At the r2SCAN level, orthorhombic SrBiO₂Br (Cmcm) shows a vibrational contribution to the entropy at 50 K of 25.0 J/(mol K), a vibrational contribution to the entropy at 100 K of 63.0 J/(mol K), a vibrational contribution to the entropy at 200 K of 121.0 J/(mol K), a vibrational contribution to the entropy at 298 K of 162.5 J/(mol K), a vibrational contribution to the entropy at 600 K of 243.5 J/(mol K) and a vibrational contribution to the entropy at 1000 K of 306.0 J/(mol K).

According to r2SCAN, monoclinic TbMoO₄F (P2₁/c) has a vibrational contribution to the entropy at 50 K of 12.6 J/(mol K), a vibrational contribution to the entropy at 100 K of 43.4 J/(mol K), a vibrational contribution to the entropy at 200 K of 105.0 J/(mol K), a vibrational contribution to the entropy at 298 K of 154.0 J/(mol K), a vibrational contribution to the entropy at 600 K of 258.3 J/(mol K) and a vibrational contribution to the entropy at 1000 K of 342.3 J/(mol K).

At the r2SCAN level, orthorhombic IrPdB (Fdd2) shows a vibrational contribution to the entropy at 50 K of 8.7 J/(mol K), a vibrational contribution to the entropy at 100 K of 27.9 J/(mol K), a vibrational contribution to the entropy at 200 K of 60.3 J/(mol K), a vibrational contribution to the entropy at 298 K of 84.3 J/(mol K), a vibrational contribution to the entropy at 600 K of 132.0 J/(mol K) and a vibrational contribution to the entropy at 1000 K of 168.9 J/(mol K).

According to r2SCAN, tetragonal ordered Sr₀.₅Ca₀.₅F₂ (P4/mmm) has a vibrational contribution to the entropy at 50 K of 3.6 J/(mol K), a vibrational contribution to the entropy at 100 K of 18.0 J/(mol K), a vibrational contribution to the entropy at 200 K of 50.4 J/(mol K), a vibrational contribution to the entropy at 298 K of 75.6 J/(mol K), a vibrational contribution to the entropy at 600 K of 124.8 J/(mol K) and a vibrational contribution to the entropy at 1000 K of 162.3 J/(mol K).

At the r2SCAN level, tetragonal Sr₂MgRhO₆ (I4/m) shows a vibrational contribution to the entropy at 50 K of 15 J/(mol K), a vibrational contribution to the entropy at 100 K of 58 J/(mol K), a vibrational contribution to the entropy at 200 K of 146 J/(mol K), a vibrational contribution to the entropy at 298 K of 219 J/(mol K), a vibrational contribution to the entropy at 600 K of 372 J/(mol K) and a vibrational contribution to the entropy at 1000 K of 495 J/(mol K).

According to r2SCAN, CoAsS (Pmn21) has a vibrational contribution to the entropy at 50 K of 2.1 J/(mol K), a vibrational contribution to the entropy at 100 K of 12.6 J/(mol K), a vibrational contribution to the entropy at 200 K of 41.7 J/(mol K), a vibrational contribution to the entropy at 298 K of 66.0 J/(mol K), a vibrational contribution to the entropy at 600 K of 114.3 J/(mol K) and a vibrational contribution to the entropy at 1000 K of 151.5 J/(mol K).

At the r2SCAN level, tetragonal YPS₄ (I4₁/acd) shows a vibrational contribution to the entropy at 50 K of 15.6 J/(mol K), a vibrational contribution to the entropy at 100 K of 52.2 J/(mol K), a vibrational contribution to the entropy at 200 K of 116.4 J/(mol K), a vibrational contribution to the entropy at 298 K of 164.4 J/(mol K), a vibrational contribution to the entropy at 600 K of 260.4 J/(mol K) and a vibrational contribution to the entropy at 1000 K of 334.8 J/(mol K).

At the r²SCAN+rVV10 level, rock-salt RbCl shows a vibrational contribution to the entropy at 50 K of 17.4 J/(mol K), a vibrational contribution to the entropy at 100 K of 42.0 J/(mol K), a vibrational contribution to the entropy at 200 K of 73.4 J/(mol K), a vibrational contribution to the entropy at 298 K of 92.6 J/(mol K), a vibrational contribution to the entropy at 600 K of 127.2 J/(mol K) and a vibrational contribution to the entropy at 1000 K of 152.6 J/(mol K). Experiment gives RbCl (Fm-3m) a standard entropy of 95.9 J/(mol K) (298.15 K, evaluated compilation).

According to r2SCAN, tetragonal LaBiO₂Te (I4mm) has a vibrational contribution to the entropy at 50 K of 27.0 J/(mol K), a vibrational contribution to the entropy at 100 K of 67.0 J/(mol K), a vibrational contribution to the entropy at 200 K of 127.5 J/(mol K), a vibrational contribution to the entropy at 298 K of 170.5 J/(mol K), a vibrational contribution to the entropy at 600 K of 253.0 J/(mol K) and a vibrational contribution to the entropy at 1000 K of 315.5 J/(mol K).

According to r²SCAN+rVV10, rhombohedral CsLuSe₂ (R3̄m) has a vibrational contribution to the entropy at 50 K of 30.4 J/(mol K), a vibrational contribution to the entropy at 100 K of 76.0 J/(mol K), a vibrational contribution to the entropy at 200 K of 137.2 J/(mol K), a vibrational contribution to the entropy at 298 K of 175.6 J/(mol K), a vibrational contribution to the entropy at 600 K of 244.4 J/(mol K) and a vibrational contribution to the entropy at 1000 K of 295.2 J/(mol K).

According to r2SCAN, monoclinic Cu₂CdSiSe₂S₂ (C2) has a vibrational contribution to the entropy at 50 K of 38.4 J/(mol K), a vibrational contribution to the entropy at 100 K of 100.0 J/(mol K), a vibrational contribution to the entropy at 200 K of 198.4 J/(mol K), a vibrational contribution to the entropy at 298 K of 268.0 J/(mol K), a vibrational contribution to the entropy at 600 K of 400.0 J/(mol K) and a vibrational contribution to the entropy at 1000 K of 500.8 J/(mol K).

At the r2SCAN level, tetragonal ZrCo₂Si₂ (I4/mmm) shows a vibrational contribution to the entropy at 50 K of 4.0 J/(mol K), a vibrational contribution to the entropy at 100 K of 24.0 J/(mol K), a vibrational contribution to the entropy at 200 K of 71.0 J/(mol K), a vibrational contribution to the entropy at 298 K of 110.0 J/(mol K), a vibrational contribution to the entropy at 600 K of 189.0 J/(mol K) and a vibrational contribution to the entropy at 1000 K of 251.0 J/(mol K).

At the r²SCAN+rVV10 level, monoclinic C₃H₉BF₃P (P2₁/m) shows a vibrational contribution to the entropy at 50 K of 27 J/(mol K), a vibrational contribution to the entropy at 100 K of 71 J/(mol K), a vibrational contribution to the entropy at 200 K of 151 J/(mol K), a vibrational contribution to the entropy at 298 K of 216 J/(mol K), a vibrational contribution to the entropy at 600 K of 374 J/(mol K) and a vibrational contribution to the entropy at 1000 K of 527 J/(mol K).

At the r2SCAN level, trigonal Tl₄V₂O₇ (P3̄m1) shows a vibrational contribution to the entropy at 50 K of 107 J/(mol K), a vibrational contribution to the entropy at 100 K of 208 J/(mol K), a vibrational contribution to the entropy at 200 K of 350 J/(mol K), a vibrational contribution to the entropy at 298 K of 450 J/(mol K), a vibrational contribution to the entropy at 600 K of 650 J/(mol K) and a vibrational contribution to the entropy at 1000 K of 809 J/(mol K).

At the r2SCAN level, cubic PtGeTe (P2₁3) shows a vibrational contribution to the entropy at 50 K of 9.6 J/(mol K), a vibrational contribution to the entropy at 100 K of 34.8 J/(mol K), a vibrational contribution to the entropy at 200 K of 76.2 J/(mol K), a vibrational contribution to the entropy at 298 K of 104.1 J/(mol K), a vibrational contribution to the entropy at 600 K of 154.8 J/(mol K) and a vibrational contribution to the entropy at 1000 K of 192.9 J/(mol K).

At the r2SCAN level, orthorhombic MgNb₂S₄ (Pnnm) shows a vibrational contribution to the entropy at 50 K of 6.3 J/(mol K), a vibrational contribution to the entropy at 100 K of 32.2 J/(mol K), a vibrational contribution to the entropy at 200 K of 100.1 J/(mol K), a vibrational contribution to the entropy at 298 K of 155.4 J/(mol K), a vibrational contribution to the entropy at 600 K of 268.1 J/(mol K) and a vibrational contribution to the entropy at 1000 K of 355.6 J/(mol K).

At the r²SCAN+rVV10 level, monoclinic Gd₂Cl₃ (C2/m) shows a vibrational contribution to the entropy at 50 K of 23.0 J/(mol K), a vibrational contribution to the entropy at 100 K of 67.5 J/(mol K), a vibrational contribution to the entropy at 200 K of 137.0 J/(mol K), a vibrational contribution to the entropy at 298 K of 183.5 J/(mol K), a vibrational contribution to the entropy at 600 K of 268.5 J/(mol K) and a vibrational contribution to the entropy at 1000 K of 331.5 J/(mol K).

At the r²SCAN+rVV10 level, Dy2CdS4 (Fd-3m) shows a vibrational contribution to the entropy at 50 K of 31.5 J/(mol K), a vibrational contribution to the entropy at 100 K of 84.0 J/(mol K), a vibrational contribution to the entropy at 200 K of 172.9 J/(mol K), a vibrational contribution to the entropy at 298 K of 235.2 J/(mol K), a vibrational contribution to the entropy at 600 K of 352.1 J/(mol K) and a vibrational contribution to the entropy at 1000 K of 440.3 J/(mol K).

At the r²SCAN+rVV10 level, tetragonal CH₅B₉Br₅Cs (P4/nmm) shows a vibrational contribution to the entropy at 50 K of 90 J/(mol K), a vibrational contribution to the entropy at 100 K of 178 J/(mol K), a vibrational contribution to the entropy at 200 K of 302 J/(mol K), a vibrational contribution to the entropy at 298 K of 403 J/(mol K), a vibrational contribution to the entropy at 600 K of 647 J/(mol K) and a vibrational contribution to the entropy at 1000 K of 872 J/(mol K).

According to r2SCAN, AgAsTeO6 (P-31c) has a vibrational contribution to the entropy at 50 K of 19.8 J/(mol K), a vibrational contribution to the entropy at 100 K of 54.0 J/(mol K), a vibrational contribution to the entropy at 200 K of 118.8 J/(mol K), a vibrational contribution to the entropy at 298 K of 176.4 J/(mol K), a vibrational contribution to the entropy at 600 K of 306.9 J/(mol K) and a vibrational contribution to the entropy at 1000 K of 414.9 J/(mol K).

At the r²SCAN+rVV10 level, CrV2Se2S4 (Pc) shows a vibrational contribution to the entropy at 50 K of 14.4 J/(mol K), a vibrational contribution to the entropy at 100 K of 57.6 J/(mol K), a vibrational contribution to the entropy at 200 K of 153.0 J/(mol K), a vibrational contribution to the entropy at 298 K of 227.7 J/(mol K), a vibrational contribution to the entropy at 600 K of 374.4 J/(mol K) and a vibrational contribution to the entropy at 1000 K of 486.9 J/(mol K).

According to r²SCAN+U, SrMn6O11 (Cmc21) has a vibrational contribution to the entropy at 50 K of 14 J/(mol K), a vibrational contribution to the entropy at 100 K of 61 J/(mol K), a vibrational contribution to the entropy at 200 K of 189 J/(mol K), a vibrational contribution to the entropy at 298 K of 310 J/(mol K), a vibrational contribution to the entropy at 600 K of 578 J/(mol K) and a vibrational contribution to the entropy at 1000 K of 797 J/(mol K).

According to r2SCAN, L12 MnPt3 (Pm-3m) has a vibrational contribution to the entropy at 50 K of 16.0 J/(mol K), a vibrational contribution to the entropy at 100 K of 53.6 J/(mol K), a vibrational contribution to the entropy at 200 K of 110.8 J/(mol K), a vibrational contribution to the entropy at 298 K of 148.4 J/(mol K), a vibrational contribution to the entropy at 600 K of 216.4 J/(mol K) and a vibrational contribution to the entropy at 1000 K of 267.2 J/(mol K).

At the r²SCAN+U level, laihunite (Fe₃Si₂O₈) shows a vibrational contribution to the entropy at 50 K of 6 J/(mol K), a vibrational contribution to the entropy at 100 K of 39 J/(mol K), a vibrational contribution to the entropy at 200 K of 124 J/(mol K), a vibrational contribution to the entropy at 298 K of 202 J/(mol K), a vibrational contribution to the entropy at 600 K of 384 J/(mol K) and a vibrational contribution to the entropy at 1000 K of 537 J/(mol K).